formula  symmetry  system  measured  theory  result
Bi4 Ca12 N3 Se1  Im3̄m  -  -  r²SCAN+rVV10  energy above the hull (EAH) 63 meV atom⁻¹; E_coh 3.94 eV per atom; density of states at the Fermi energy 0.16 per eV per atom; band-structure Sommerfeld coefficient γ_band 7.4 mJ/(mol K²); density 4.75 g/cc; ΔE_f with SOC -1.233 eV per atom
Cu5As  Cmme  -  -  r²SCAN  energy above the hull (EAH) 51 meV atom⁻¹; E_coh 3.67 eV per atom; density of states at the Fermi energy 0.28 per eV per atom; band-structure Sommerfeld coefficient γ_band 4.02 mJ/(mol K²); density 8.81 g/cc
Ga4 Sn1  I4/mmm  -  -  r²SCAN  energy above the hull (EAH) 133 meV atom⁻¹; E_coh 2.79 eV per atom; density of states at the Fermi energy 0.36 per eV per atom; band-structure Sommerfeld coefficient γ_band 4.30 mJ/(mol K²); density 6.48 g/cc; ΔE_f with SOC 0.135 eV per atom
hexagonal close-packed palladium (Pd)  -  -  Pd (phase not stated): Sommerfeld coefficient = 9.45 mJ/(mol K²) (zero field, at 0 K, low-temperature heat capacity)  PBEsol+DMFT  electronic heat capacity coefficient 7.777 mJ/(mol K²)
(101)-oriented Al1 Co2 Cu2 surface  I4/mmm  8.2 Å thick film  -  PBEsol+DMFT  electronic heat capacity coefficient 52.95 mJ/(mol K²)
(110)-oriented half-Heusler ZrNiBi surface  -  4.4 Å thick film  -  PBEsol+DMFT  electronic heat capacity coefficient 23.109 mJ/(mol K²)
N1 Nb1 Ta1  P4/nmm  -  -  PBEsol+DMFT  electronic heat capacity coefficient 4.065 mJ/(mol K²)
Ag1 Au4 Pd7  P1̄  -  -  r²SCAN  energy above the hull (EAH) 10 meV atom⁻¹; E_coh 3.85 eV per atom; density of states at the Fermi energy 0.87 per eV per atom; band-structure Sommerfeld coefficient γ_band 24.5 mJ/(mol K²); density 14.24 g/cc; ΔE_f with SOC -0.089 eV per atom
Al4 Ge2 Ni1 Sc2  I4/mmm  -  -  r²SCAN  energy above the hull (EAH) 0.0 meV atom⁻¹; E_coh 4.49 eV per atom; density of states at the Fermi energy 0.31 per eV per atom; band-structure Sommerfeld coefficient γ_band 6.48 mJ/(mol K²); density 4.40 g/cc
Ca1 Se3 Sr2  P3̄m1  -  -  PET-OMAD-S (machine-learned potential)  S at 298.15 K 235.98 J/(mol K)
Pd2 Pt2 Zn1  Immm  -  -  PBEsol+DMFT  electronic heat capacity coefficient 10.440 mJ/(mol K²)
Au4 Sc3 Ti1  P4/mmm  -  -  PBEsol+DMFT  electronic heat capacity coefficient 26.680 mJ/(mol K²)
CaNi3Si2  C2/m  -  -  r²SCAN  energy above the hull (EAH) 58 meV atom⁻¹; E_coh 4.79 eV per atom; density of states at the Fermi energy 0.59 per eV per atom; band-structure Sommerfeld coefficient γ_band 8.40 mJ/(mol K²); density 5.17 g/cc
Cu2 Ge1 Hg1 S3 Se1  Cm  -  -  r²SCAN  molar heat capacity at constant volume at 50 K 66.4 J/(mol K); molar heat capacity at constant volume at 100 K 120.8 J/(mol K); molar heat capacity at constant volume at 200 K 169.6 J/(mol K); molar heat capacity at constant volume at 298 K 184.8 J/(mol K); molar heat capacity at constant volume at 600 K 195.2 J/(mol K); molar heat capacity at constant volume at 1000 K 198.4 J/(mol K)
P3 S1 Th4  R3̄m  -  -  r²SCAN  energy above the hull (EAH) 6 meV atom⁻¹; E_coh 6.44 eV per atom; density of states at the Fermi energy 0.61 per eV per atom; band-structure Sommerfeld coefficient γ_band 11.44 mJ/(mol K²); density 8.81 g/cc; ΔE_f with SOC -1.823 eV per atom
P1 Pt3 Y1  P4mm  -  -  r²SCAN  energy above the hull (EAH) 0.0 meV atom⁻¹; E_coh 6.02 eV per atom; density of states at the Fermi energy 0.40 per eV per atom; band-structure Sommerfeld coefficient γ_band 4.65 mJ/(mol K²); density 13.5 g/cc; ΔE_f with SOC -1.085 eV per atom
vanadium pentasulfide (V₂S₅)  C2/c  in the unit cell of Ta₂S₅  -  PBEsol+DMFT  electronic heat capacity coefficient 2.709 mJ/(mol K²)
thortveitite-type cadmium pyrovanadate (Cd2V2O7)  -  -  heat capacity = 223 J/(mol K) (320 K, differential scanning calorimetry)  GGA-PBEsol  Grüneisen coefficient at a temperature of 300 K 0.441; C_P(T = 300 K) 210.8 J/(mol K); S at 298.15 K 257.1 J/(mol K)
Ba1 Ca1 Mg1 Sn2  I4̄m2  -  -  r²SCAN  energy above the hull (EAH) 89 meV atom⁻¹; E_coh 3.11 eV per atom; density of states at the Fermi energy 0.21 per eV per atom; band-structure Sommerfeld coefficient γ_band 2.50 mJ/(mol K²); density 4.42 g/cc; ΔE_f with SOC -0.642 eV per atom
Au2 Co1 Zn5  I4/mmm  -  -  r²SCAN  energy above the hull (EAH) 63 meV atom⁻¹; E_coh 2.47 eV per atom; density of states at the Fermi energy 0.23 per eV per atom; band-structure Sommerfeld coefficient γ_band 4.32 mJ/(mol K²); density 11.29 g/cc; ΔE_f with SOC -0.106 eV per atom
As1 In3 P1 Sb1  P3m1  -  -  r²SCAN  S at 298.15 K 229.50 J/(mol K)
Ag1 Pd3 Zr8  P4/mmm  -  -  r²SCAN  energy above the hull (EAH) 0.0 meV atom⁻¹; E_coh 5.45 eV per atom; density of states at the Fermi energy 0.56 per eV per atom; band-structure Sommerfeld coefficient γ_band 15.7 mJ/(mol K²); density 7.87 g/cc
P1 Pd1 Sc1  P6̄2m  -  -  PBEsol+DMFT  electronic heat capacity coefficient 0.894 mJ/(mol K²)
Al1 As2 In3 P2  Fmm2  -  -  PET-OMAD-S (machine-learned potential)  lowest zone-center optical phonon frequency (negative if imaginary) 60.64 1/cm; average linear CTE at 300 K 4.109 ×10⁻⁶ K⁻¹; Grüneisen coefficient at a temperature of 300 K 0.515; C_P(T = 300 K) 182.96 J/(mol K); S at 298.15 K 266.56 J/(mol K)